DFT results

LaScMo10 (space group I4/mmm, No. 139) by HSE03 → calculated Eg 0.00 eV
NiRh18Zn10B8 (space group P4/mbm, No. 127) by r2SCAN → calculated Eg 0.00 eV
Mg2ZnPb3Se3Te3 (space group P31m, No. 157) by PET-MAD-S 1.6 (machine-learned potential) → lowest q = 0 optical phonon frequency ν_opt (minus sign if imaginary) 39.62 cm^-1
Na8HfP4 (space group Fd-3m, No. 227) by r2SCAN → calculated Eg 1.91 eV
LaLuNi2Si4 (space group Amm2, No. 38) by r2SCAN → plasma energy 4.43 eV, root-mean-square Fermi velocity 6.03 ×10⁵ m/s, electrical resistivity times electron MFP 15.8 ×10⁻¹⁶ Ω m², ħω_p,min 3.49 eV, maximum Drude plasma frequency 4.89 eV, ρλ product along the best axis 13.2 ×10⁻¹⁶ Ω m²
C26H37ClO6SSi (space group P1, No. 1) by r2SCAN+rVV10 → EFG tensor eigenvalue Vzz for Si 5.10 ×10²¹ V/m², silicon electric field gradient (EFG) asymmetry parameter 0.15, EFG tensor eigenvalue Vzz for S 1.71 ×10²¹ V/m², sulfur electric field gradient (EFG) asymmetry parameter 0.65, S quadrupolar coupling constant CQ (absolute value) 2.87 MHz, highest ν_NQR(S) 1.53 MHz
rock-salt LiBr, on the r2SCAN structure by B3LYP → calculated Eg 6.66 eV [experimental value: band gap 7.6 eV]
WRh7 (space group Fm-3m, No. 225) by PET-MAD-S 1.6 (machine-learned potential) → bulk modulus K 264 GPa
Na3MnSiO4(CO3) (space group P21/m, No. 11) by r2SCAN+U → formation energy relative to the convex hull 0.0 meV atom⁻¹, mass per unit volume 3.05 g/cm^3
Sr2Cu2FeAlO7 (space group Ima2) by r2SCAN+U → elastic shear modulus 54.5 GPa, elastic modulus 142 GPa, Poisson's ratio σ 0.30, mass per unit volume 5.14 g/cm^3, bulk modulus −V(∂P/∂V) 121 GPa, universal anisotropy index A^U 0.18
Co3ZnB2 (space group C2/m) by r2SCAN → electronic DOS at the Fermi energy 0.33 per eV per atom
TbZnSn (space group P63/mmc, No. 194) by r2SCAN → electrical resistivity along the a axis at 300 K 24 micro-ohm cm, electrical resistivity along the c axis at 300 K 60 micro-ohm cm
Fe(110) on top of Si3N4(10−10) (β-silicon nitride type) by r2SCAN+rVV10 (remark: this method failed its lab check) → ideal work of separation (W_sep) 2.95 J/m2, W_adh (upper limit 2 × metal surface energy) 2.95 J/m2, Young–Dupré contact angle 88 °
Y2Fe2Ga2C (space group C2/m, No. 12) by r2SCAN → plasma energy 2.52 eV, root-mean-square Fermi velocity 2.68 ×10⁵ m/s, electrical resistivity times electron MFP 22.6 ×10⁻¹⁶ Ω m², ħω_p,min 1.45 eV, maximum Drude plasma frequency 3.42 eV, ρλ product along the best axis 13.4 ×10⁻¹⁶ Ω m²
Y4CuGa12 (space group Im-3m, No. 229) by r2SCAN → elastic stiffness constant C11 127 GPa, elastic stiffness constant C12 57.4 GPa, elastic stiffness constant C44 48.6 GPa
Sn2Hg4Se5Te (space group P3m1) by r2SCAN → volume per atom 31.6 Å^3/atom
P4O6S4 (space group I-4c2, No. 120) by r2SCAN+rVV10 → electron band mass 1.00 m_0
Ni2InGaO5 (space group P-1, No. 2) by r2SCAN+U → calculated minimum direct band gap 1.99 eV
Fr2KGdI6 (space group Fm-3m, No. 225) by r2SCAN+rVV10 shifted to the HSE06 gap → refractive index n (λ → ∞) 1.80, ε∞ 3.23, index of refraction n for 589 nm light 1.84, Abbe coefficient 26, direct optical absorption onset E_onset at 1 μm⁻¹ 4.19 eV, calculated E_onset − Eg 0.07 eV
ordered Ba2SiTe2.5Se1.5 (space group P1, No. 1) by r2SCAN+rVV10 and r2SCAN → piezoelectric stress coefficient e33 maximized over crystal orientation 0.09 C/m2, max. longitudinal piezo coefficient d 2.5 pC/N, max. shear d coefficient 4.2 pC/N, magnitude of the hydrostatic piezoelectric strain constant 0.7 pC/N, effective g33 along the optimum direction 23.7 mV m/N, largest squared thickness coupling factor 0.1 %
CaIr2O6 (space group P-31m), (10-11) surface, ending in O over O and Ir, from the bulk band edges by HSE06 → surface EA 4.87 eV
Sr2CoFeO6 (space group I4/mmm, No. 139) by r2SCAN+U → ρλ along the worst axis 55.2 ×10⁻¹⁶ Ω m², transport spin polarization Pt 98 %
Ta2MnCo (space group Fm-3m, No. 225) by r2SCAN + spin-orbit coupling → net spin magnetization 0.35 T
CuPd2F6 (space group C2/c, No. 15) by r2SCAN+rVV10 shifted to the HSE06 gap → direct optical absorption onset E_onset at 1 μm⁻¹ 2.92 eV, calculated E_onset − Eg 0.11 eV, direct optical absorption onset E_onset at 10 μm⁻¹ 2.97 eV, α_dir(589 nm) 0.00 per μm, ideal solar conversion efficiency of a 0.5 micron thick PV cell without phonon-assisted absorption 5.3 %